When LiAg2NbSe4 (space group P-42m) is calculated with r2SCAN+rVV10, the electron density of states mass is 2.1 m_e, the effective density of conduction states at 300 K is 7.5e+19 per cm³, the distance to the next conduction band is 0.40 eV, the hole mass is 0.74 m_e, the hole density of states mass is 1.2 m_e and the effective density of valence states at 300 K is 3.2e+19 per cm³.
We ran r2SCAN on Na10SrSn12 (space group I-43m) and found that its electron Frohlich coupling is 0.426, its electron polaron binding is 7.6 meV, its electron polaron mass is 0.41 m_e, its hole Frohlich coupling is 0.669, its hole polaron binding is 12 meV and its hole polaron mass is 0.92 m_e.
We ran r2SCAN on Y2CoGa8 (space group P4/mmm) and found that its resistivity times mean free path along worst axis is 30.3 ×10⁻¹⁶ Ω m².
We ran r2SCAN on MgGa4O7 (space group C2/c) and found that its highest polar longitudinal frequency is 824 cm-1.
As measured, unstrained Sb2Se2Te (R3m) has a volume of 28.79 Å³/atom (diffraction). When Sb2Se2Te (space group R-3m) (uniaxial [0001] strain of -1%) is calculated with LDA, the volume is 27.0 Å³/atom.
We ran r2SCAN on ScNi2Ga (space group P6_3/mmc) and found that its electrons per atom (filled shells, Sc 3d) is 1.9, its band centre from the Fermi level (filled shells, Sc 3d) is -2.13 eV, its electrons per atom (filled shells, Ni 3d) is 8.9, its band centre from the Fermi level (filled shells, Ni 3d) is -1.88 eV, its electrons per atom (filled shells, Ga 4s) is 1.3 and its band centre from the Fermi level (filled shells, Ga 4s) is -7.12 eV.
When Li2Al2SeS3 (space group C2) is calculated with BEEF-vdW, the calculated band gap is 3.62 eV.
When PtAu3Zn8 (space group Fmmm) is calculated with r2SCAN, the states at the Fermi level is 0.32 per eV per atom.
We ran r2SCAN+rVV10 on NbS2Br2 (space group P-1) and found that its rms displacement along one axis at 298 K (Nb) is 0.092 Å, its rms displacement along one axis at 298 K (S) is 0.116 Å and its rms displacement along one axis at 298 K (Br) is 0.113 Å.
When the interface of AlP with GaP (zincblende) is measured, the valence band offset is 0.55 eV (GaP's edge is the higher). When AlP/GaP on GaAs0.125P0.875(001) is calculated with HSE06 + spin-orbit coupling, the electron barrier from the first layer into the second is 0.536 eV, the hole barrier from the first layer into the second is -0.632 eV, the calculated first layer's gap is 2.248 eV and the calculated second layer's gap is 2.152 eV.
We ran r2SCAN on Y3Mg3IrCuGa (space group P-6) and found that its absorption of a small sphere in water (400 to 700 nm) is 19 μm²/μm³ and its absorption of a small sphere in water (700 to 1350 nm) is 5.6 μm²/μm³.
We ran r2SCAN+rVV10 on Li4BeI6 (space group Cc) and found that its field gradient Vzz (Be) is 0.022 ×10²¹ V/m², its field gradient's asymmetry (Be) is 0.49, its quadrupole coupling size (Be) is 0.028 MHz and its highest NQR line (Be) is 0.015 MHz.
When LiMnFeO3 (space group Cm) is calculated with r2SCAN+U, the density is 3.90 g/cm³.
When TiFeAl2 (space group F-43m) is calculated with r2SCAN, the mean phonon frequency (Ti) is 247 cm-1, the mean phonon frequency (Fe) is 181 cm-1 and the mean phonon frequency (Al) is 297 cm-1.
We ran r2SCAN on Ba5Rh2 (space group C2/c) and found that its states at the Fermi level per eV per atom of its element (Ba 5d) is 0.61 and its states at the Fermi level per eV per atom of its element (Rh 4d) is 0.24.
When the (010) surface of La(H2PO2)3·H2O (space group P-1) (ending in half a plane of H over O, from the bulk band edges) is calculated with HSE06, the surface electron affinity is 1.66 eV.
When La3Sc2Al3O12 (space group Ia-3d) is calculated with HSE06, the calculated band gap is 5.36 eV.
When CuFe2GeC2O4F12 (space group C2/c) is calculated with r2SCAN+U+rVV10, the largest atomic moment is 4.05 μB, the magnetisation is 0.37 T and the lead of parallel spins over the best other order is -63 meV per magnetic atom.
We ran r2SCAN, from the optical spectrum on beta-Mn-type Mo3Co2N and found that its plasma energy of the free electrons is 1.71 eV.
When W3Pt2N (space group P4132) is calculated with r2SCAN, the nearest neighbours (W–N) is 2.16 Å and the nearest neighbours (Pt–Pt) is 2.61 Å.
When SiP2S6 (space group R3) is calculated with r2SCAN+rVV10, the mean Bader basin volume (Si) is 6.6 Å³, the mean Bader basin volume (P) is 11.4 Å³ and the mean Bader basin volume (S) is 25.9 Å³.
We ran r2SCAN with HSE06 band edges on MoNi4 in contact with Si(110) (remark: this method failed its lab check) and found that its electron barrier is 0.62 eV and its hole barrier is 0.50 eV.
When TaMoC (space group P4/nmm) is calculated with PBEsol + spin-orbit coupling, the superconducting gap is 1.9 meV, the gap spread is 36 %, the London penetration depth is 47 nm, the coherence length is 29 nm, the Sommerfeld coefficient with phonon enhancement is 8.6 mJ/(K² mol of formula units) and the states of both spins at Fermi level is 0.63 per eV per atom.
When NiPdS4 (space group C2/c) is calculated with r2SCAN+rVV10, the mean on site force constant (Ni) is 177 N/m, the mean on site force constant (Pd) is 212 N/m and the mean on site force constant (S) is 183 N/m.